Simulation summary

crystal	symmetry	case	functional	remark	result	experimental value
tetragonal Ti2CoPdCu2Al2	P-4m2	-	r2SCAN meta-GGA	-	V_zz(Al) -0.28 ×10²¹ V/m²; aluminum electric field gradient (EFG) asymmetry parameter 0.18; Al quadrupolar coupling constant C_Q (absolute value) 0.976 MHz; Al NQR frequency ν_NQR (highest line) 0.291 MHz	-
orthorhombic Y2ScAl	Imm2	-	r2SCAN meta-GGA	-	Bader volume averaged over Y sites 21.6 Å³; Bader volume averaged over Sc sites 20.1 Å³; Bader volume averaged over Al sites 37.5 Å³	-
CoRh	P4/mmm	-	r2SCAN meta-GGA	-	minimum Co–Rh interatomic distance 2.60 Å	-
monoclinic Ga3Al8	C2/m	-	r2SCAN meta-GGA	-	elastic constant C46 0.7 GPa	-
orthorhombic Cu5Sn	Cmmm	-	r2SCAN meta-GGA	-	width of the hyperbolic region 0.00 eV; ⟨ε_2^inter⟩ (800–2500 nm) 20	-
Zn2Re2O9	C2/m	(011) surface	r2SCAN meta-GGA	-	surface energy σ 0.16 J m-2	-
tetragonal SrEuH2Br2	P4mm	-	HSE06 hybrid DFT	-	theoretical band gap E_g 2.79 eV	-
hexagonal LaPdTl	P-62m	-	r2SCAN meta-GGA	-	electron-phonon coupling strength 0.64; share of the total EPC constant due to the three lowest-frequency phonon branches 24 %; critical temperature for superconductivity 1.8 K; T_c (anisotropic) 1.9 K; McMillan superconducting critical temperature 2.0 K; Tc (Allen-Dynes) 2.1 K	-
monoclinic Mg5ZnO6(131) surface	C2/m	Mg5ZnO6-terminated, with Mg5ZnO6 beneath, from the bulk band edges	r2SCAN meta-GGA	-	CBM depth below vacuum 0.70 eV	-
rhombohedral AgInS2	R3m	-	r2SCAN meta-GGA	-	heat of formation -0.52 eV atom⁻¹	-
orthorhombic CdZn4Te4S	Imm2	free holes	r2SCAN with spin–orbit coupling	-	Seebeck coefficient (1e+18 cm⁻³ doping, 900 K) 598 uV/K; Seebeck coefficient (1e+19 cm⁻³ doping, 900 K) 401 uV/K; Seebeck coefficient (1e+20 cm⁻³ doping, 900 K) 216 uV/K; Seebeck coefficient (1e+21 cm⁻³ doping, 900 K) 86 uV/K	-
C16H22N8NiO10	P-1	-	r2SCAN+rVV10	-	theoretical smallest direct gap 2.83 eV	-
tetragonal CdZnTe2	I-42d	-	DFT (PBEsol)	-	heat of formation -0.39 eV atom⁻¹	-
MgPSeS2	C2/m	-	r2SCAN+rVV10	-	elastic constant C44 5.3 GPa; elastic constant C55 6.9 GPa; elastic constant C66 36.7 GPa; elastic constant C15 0.2 GPa; elastic constant C25 -0.8 GPa; elastic constant C35 -1.0 GPa	-
rhombohedral AcV3(BO3)4	R3	-	r2SCAN+U shifted to the HSE06 gap	-	static index of refraction (electronic only) 1.88; ion-clamped dielectric constant 3.55; n at 589 nm 1.92; Δn(λ → ∞) 0.074; 589 nm birefringence 0.077; reciprocal dispersive power 26	-
monoclinic NiAu2	C2/m	at 16 GPa	WC	-	electronic density of states near the Fermi level (within about 0.2 eV) 0.773 states/eV per atom; spin polarization ratio near the Fermi energy -33.52 %; largest atomic spin magnetic moment 0.248 μB	-
1T-ZrSe2	-	substitutional F on the Se site (F(Se))	HSE06 hybrid DFT	further charges may be stable	E(0/+1) - E_VBM 0.96 eV; donor ionization energy (0/+1) 0.00 eV	-
rhombohedral Mg4Pt2AgAu	R-3m	-	r2SCAN meta-GGA	-	perceptual lightness L* 89; a* value -3; color parameter b* 2; chroma (C*_ab) 3	-
Sc4SbS4	I4/m	-	SevenNet-0 (machine-learned potential)	-	frequency of the lowest Γ-point optical mode (negative values denote imaginary frequencies) 70.83 cm-1	-
LiCaAlN2	P21/c	at 300 K	r2SCAN meta-GGA	-	κ_L 9.9 W m-1 K-1; lattice thermal conductivity without isotope scattering 10 W m-1 K-1; κ_L at 100 nm grain size 6.2 W m-1 K-1; lattice thermal diffusivity 3.8 mm²/s; isochoric heat capacity per unit volume 2.59 MJ/(m³ K); heat-capacity-weighted anharmonic linewidth (% of frequency) 1.3	-
tetragonal HfZr4Zn3	P4/mmm	-	r2SCAN meta-GGA	-	plasma energy 3.08 eV; root-mean-square Fermi velocity 3.24 ×10⁵ m/s; resistivity–mean free path product (ρλ) 18.2 ×10⁻¹⁶ Ω m²; ω_p,min 1.39 eV; largest principal value of ω_p 3.64 eV; product of resistivity and electron mean free path along the most favourable axis 13.3 ×10⁻¹⁶ Ω m²	-
Cd5ZnSTe5	Pmm2	-	HSE06 hybrid DFT	-	heat of formation -0.60 eV atom⁻¹	-
hexagonal MoS2	P63/mmc	temperature: 300	r2SCAN+rVV10	-	largest principal value of the r2SCAN BTE lattice thermal conductivity tensor at room temperature 99.93 W m-1 K-1; isotopically pure average lattice thermal conductivity at room temperature (r2SCAN, BTE) 81.45 W m-1 K-1; 4-phonon to total scattering rate ratio for heat-carrying modes (phonon BTE, r2SCAN, 300 K) 1.7 %; thermal-conductivity-weighted median phonon mean free path at room temperature from r2SCAN BTE calculations 157.2 nm; aa component of the lattice thermal conductivity tensor at room temperature (BTE with r2SCAN force constants) 99.93 W m-1 K-1; κ_L along b at room temperature (r2SCAN, phonon BTE) 99.93 W m-1 K-1	thermal conductivity = 105 W/(m K) (in the basal plane, 295 K, beam-offset time-domain thermoreflectance)
BaYNiTe3	C2/m	-	r2SCAN+rVV10	-	average Bader charge of Ba 1.40 e; average Bader charge of Y 1.83 e; average Bader charge of Ni 0.14 e; average Bader charge of Te -1.12 e	-
orthorhombic GaTeCl	Pnnm	at 300 K	r2SCAN+rVV10	-	median mean free path of heat-carrying phonons 22 nm; median v_g of heat-carrying phonons 1.6 km/s; median τ of heat-carrying phonons 12 ps	-
orthorhombic Cu2CdGeSe4	Pmn21	-	r2SCAN meta-GGA	-	excess energy of the non-polar reference phase over the polar crystal 209 meV atom⁻¹	-
α-quartz SiO2	P3221	As-vacancy pair (As(Si)–V(O))	HSE06 hybrid DFT	the host may rearrange around As_Si–v_O(+1)	E(0/+1) - E_VBM 4.96 eV; donor ionization energy (0/+1) 2.82 eV	-
tetragonal CaIr3Ga4	P4/mmm	-	r2SCAN meta-GGA	-	reflectivity (450 nm) 56 %; reflectivity (550 nm) 56 %; reflectivity (633 nm) 58 %; reflectivity (650 nm) 58 %	-
tetragonal Cu4HfTe4	I-42m	-	an optimally tuned hybrid with spin-orbit coupling	-	theoretical band gap E_g 2.04 eV	-
InBi	P4/mmm	at 2 GPa	DFT (PBEsol)	doubtful	average v_F 8.927 10⁵ m/s	-
Mo3CrC3	Pmn21	-	r2SCAN meta-GGA	-	density 8.24 g/cm³; energy above the convex hull of competing phases 53 meV atom⁻¹; E_coh per atom 6.26 eV atom⁻¹; electronic density of states at the Fermi level N(E_F) 0.33 per eV per atom	-
triclinic CoMn2RuN4	P1	-	r2SCAN meta-GGA	-	Co 3d contribution to N(E_F) in states per eV per Co atom 0.52; Mn 3d contribution to N(E_F) in states per eV per Mn atom 0.64; Ru 4d contribution to N(E_F) in states per eV per Ru atom 0.66; N 2p contribution to N(E_F) in states per eV per N atom 0.19	-